{"formula": "Ta₆Mo₅Si", "sg": "Immm", "xc": "r²SCAN", "nearest neighbours (Ta–Mo) [Å]": 2.73, "nearest neighbours (Ta–Si) [Å]": 2.80}
{"formula": "Cmcm TiSi2(021) on Pnma SnS(100)", "xc": "r²SCAN+rVV10 with HSE06 band edges", "remark": "this method failed a lab check: a barrier's change between two metals on one substrate", "electron barrier [eV]": 0.71, "hole barrier [eV]": 0.52}
{"formula": "Pt₂Ga₂O₇", "sg": "Fd3̄m", "xc": "r²SCAN", "hydrostatic bulk modulus [GPa]": 225}
{"formula": "Zr₃S₄Te₂", "sg": "P3m1", "xc": "HSE06+D3(BJ)", "bulk modulus [GPa]": 41}
{"formula": "Ni₄PdSe₈", "sg": "C2/m", "xc": "r²SCAN", "shear modulus [GPa]": 25.9, "Young's modulus [GPa]": 67.7, "Poisson ratio": 0.30, "density [g/cm³]": 6.59, "hydrostatic bulk modulus [GPa]": 49.7, "universal anisotropy index": 1.4}
{"formula": "CdZnSb4", "sg": "F222", "xc": "HSE06", "calculated least direct gap [eV]": 0.58}
{"formula": "AgNiAuF₆", "sg": "P3̄1c", "xc": "r²SCAN+U", "energy above hull [meV/atom]": 162, "density [g/cm³]": 6.19, "formation energy with spin-orbit coupling [eV/atom]": -1.485}
{"formula": "glassy Ta₀.₃₆Ti₀.₂₉Nb₀.₂₈Te₀.₀₇O₂.₃₂", "xc": "r²SCAN+rVV10", "remark": "a learned potential made the glass", "density [g/cm³]": 5.392, "Young's modulus [GPa]": 77.432, "mean coordination of the cations": 5.484, "mean bond length [Å]": 1.953, "formation energy [eV/atom]": -2.908}
{"formula": "Y₂Pt₅Cu₅", "sg": "Pmmm", "case": "neutral vacancy on the Pt sublattice (next to 4 Cu, 5 Pt and 3 Y), 24-atom cell, from the pure elements", "xc": "LDA", "remark": "doubtful: it includes the strain energy of another functional's geometry", "formation energy [eV]": 2.21}
{"formula": "IrSn", "sg": "P6̄2m", "xc": "r²SCAN", "shear modulus [GPa]": 81, "Young's modulus [GPa]": 210}
{"formula": "AgGe₂Te₃", "sg": "C2/c", "case": "-1% biaxial strain in the (010) plane", "xc": "r²SCAN", "volume [Å³ per atom]": 25.3}
{"formula": "Lu₃CuO₆", "sg": "P1̄", "xc": "MACE-MPA-0 (machine-learned potential)", "lowest optical phonon at the zone centre (negative if imaginary) [cm⁻¹]": 80.83}
{"formula": "VCo2Pt6", "sg": "C2/m", "xc": "r²SCAN", "states at the Fermi level per eV per atom of its element (V 3d)": 1.05, "states at the Fermi level per eV per atom of its element (Co 3d)": 1.00, "states at the Fermi level per eV per atom of its element (Pt 5d)": 0.52}
{"formula": "SrCu₂Ga", "sg": "P6₃/mmc", "xc": "r²SCAN", "states at the Fermi level per eV per atom of its element (Sr 4d)": 0.44, "states at the Fermi level per eV per atom of its element (Cu 3d)": 0.11, "states at the Fermi level per eV per atom of its element (Ga 4s)": 0.037, "states at the Fermi level per eV per atom of its element (Ga 4p)": 0.62}
{"formula": "SmMoO4F", "sg": "P21/c", "xc": "r²SCAN", "remark": "with a line 99% as strong at 324 cm⁻¹", "strongest Raman line between 120 and 400 cm⁻¹ [cm⁻¹]": 353}
{"formula": "KSmS₂", "sg": "R3̄m", "case": "at 600 K", "xc": "r²SCAN+rVV10", "median free path (heat carriers) [nm]": 11, "median speed (heat carriers) [km/s]": 2.3, "median lifetime (heat carriers) [ps]": 4.7}
{"formula": "ordered LaNi₂Ga₀.₅Al₀.₅", "sg": "P3̄m1", "xc": "r²SCAN", "shear modulus [GPa]": 34.2, "Young's modulus [GPa]": 90.9, "Poisson ratio": 0.33, "density [g/cm³]": 6.89, "hydrostatic bulk modulus [GPa]": 87.6, "universal anisotropy index": 0.81}
{"formula": "Ni₂Si(100)/Ca₂Al₂O₅(110) interface", "xc": "r²SCAN+rVV10 with HSE06 band edges", "remark": "this method failed a lab check: a barrier's change between two metals on one substrate", "electron barrier [eV]": 2.90, "hole barrier [eV]": 2.39}
{"formula": "ordered ZnGeAs₁.₅P₀.₅", "sg": "C2", "xc": "r²SCAN+SOC", "remark": "The undoped crystal's own electrons and holes change the coefficient by 10 μV/K or more up to 10¹⁸ per cm³ at 900 K, and the second set's often at heavier doping and lower temperature too. Those values hang on the gap, and on giving electrons and holes the same relaxation time. r2SCAN usually makes a gap too narrow. HSE06 gives these bands a gap of 1.30 eV", "undoped conductivity over relaxation time (600 K) [×10¹⁸ per Ω m s]": 0.00076, "undoped conductivity over relaxation time (900 K) [×10¹⁸ per Ω m s]": 0.030}
{"formula": "paraguanajuatite (bismuth selenide)", "xc": "optB86b-vdW", "formation energy [eV per atom]": -0.39, "observed": "formation enthalpy -139.6 kJ/mol (powder, 298 K, EMF of concentration cells)"}
{"formula": "Sr₃Cu₂In₄", "sg": "C2/m", "xc": "r²SCAN", "electrons per atom (filled shells, Cu 3d)": 9.8, "band centre from the Fermi level (filled shells, Cu 3d) [eV]": -2.54, "electrons per atom (filled shells, In 5s)": 1.4, "band centre from the Fermi level (filled shells, In 5s) [eV]": -5.31, "electrons per atom (filled shells, In 5p)": 2.7, "band centre from the Fermi level (filled shells, In 5p) [eV]": -1.66}
{"formula": "Co₃O₄(110) grown on GaAs(110)", "xc": "r²SCAN+rVV10", "work of separation [J/m²]": 1.35, "shortest distance across [Å]": 1.91, "interface dipole [eV]": -0.144}
{"formula": "AcHS", "sg": "P6₃/mmc", "xc": "r²SCAN", "mean Bader charge (Ac) [e]": 2.05, "mean Bader charge (H) [e]": -0.67, "mean Bader charge (S) [e]": -1.39}
{"formula": "Ca₂GeSe₃", "sg": "Immm", "xc": "HSE06+SOC", "undoped Seebeck coefficient (a, 900 K) [μV/K]": -431, "undoped Seebeck coefficient (b, 900 K) [μV/K]": -447}